compound, symmetry, method, Mn⁴⁺ ²E emission energy [eV]
CsKZrO3, "C2/m, No. 12", "a hybrid's calculation of manganese's light (HSE06 ΔSCF on r2SCAN+U's structure, scaled to measurement)", 1.98